Task: estimate the DFT (r2SCAN) result for Bi4MgO28P8 (P1).
Answer: calculated VBM–CBM gap 0.00 eV

Q: What does hybrid DFT (HSE06) give for intermetallic BaIrNiAg (R3m)?
A: The calculated VBM–CBM gap is 0.00 eV.

Q: What does WC give for AsNNbTa (Cm)?
A: The calculated VBM–CBM gap is 0.00 eV.

Task: estimate the GLLB-SC result for 2H-GaP (at 2 GPa).
Answer: calculated VBM–CBM gap 2.29 eV
Experimentally, GaP (P63mc) has a band gap of 2.19 eV (nanostructure, film, 10 K, photoluminescence excitation).

Task: estimate the r²SCAN0 result for Al4As4CdS (R3m) (-0.75% biaxial strain in the (0001) plane).
Answer: calculated VBM–CBM gap 3.15 eV

Q: What does hybrid DFT (HSE06) give for the (100) surface of intermetallic Ca2ScCu9 (C2/m) (4.1 Å film)?
A: The calculated VBM–CBM gap is 0.00 eV.

Q: What does r²SCAN+rVV10 give for the scandium indium telluride Sc2InTe4 (Cmcm)?
A: The calculated VBM–CBM gap is 0.00 eV.

Q: What does M11-L give for PtAg3 (Pm-3m)?
A: The calculated VBM–CBM gap is 0.00 eV.